DFT results

K2NaCrF6 in Fm-3m by r2SCAN+U and HSE06 (remark: has imaginary modes) => static εr 6.8
BaAg2SnSeS3 in P1, No. 1 by HSE06+SOC => thermopower S (undoped, T = 600 K) -183 μV K⁻¹, thermopower S (undoped, T = 900 K) -100 μV K⁻¹
BeZrO3 in R-3c, No. 167 by HSE => theoretical band gap 5.78 eV
NH4V3O8 in P21/m, No. 11 by r2SCAN+rVV10 shifted to the HSE06 gap => principal refractive index at 589 nm (axis inclined 7° to c) 2.10, nb(589 nm) 2.28, index of refraction at 589 nm approximately perpendicular to the bc-plane 2.34
nickel monophosphide (NiP) in Cmc21, No. 36, (221)-oriented surface, no spin by r²SCAN => specific surface energy 1.13 J/m²
Hf4VBi2 in I4/mcm, No. 140 by r²SCAN => mean ε2 over 800–2500 nm (interband only, no Drude term) 20
ordered CdTe0.25Se0.25S0.5 in I-42m, No. 121, Pr incorporated on the Cd sublattice (Pr_Cd) by HSE (remark: 4f levels left out) => trap level Et − Ev (1+/0) 1.57 eV, trap depth Ec − Et (1+/0) 0.02 eV
V11Co in Immm, No. 71 by r²SCAN => formation energy -0.05 eV/atom
ordered V3Te0.5Se0.5 in P3, No. 143 by LDA => DOS within ~0.4 eV of EF 0.663 states/eV per atom
lead tetragermanate (PbGe4O9) in P-6c2, No. 188 by MACE-MPA-0 (machine-learned potential) => highest Γ-point phonon frequency of the simulation cell 841.9 cm⁻¹
ZrO2 (11-1) (P21/c)/HfO2 (11-1) (P21/c) junction by r2SCAN+rVV10 with HSE06 band edges => valence band step from the substrate to the film -0.201 eV, conduction band step from the substrate to the film -0.665 eV
Sr2CaWO6 in P21/c by a hybrid's calculation of manganese's light (HSE06 ΔSCF on r2SCAN+U's structure, scaled to measurement) => emission energy Eem of Mn²⁺ 1.84 eV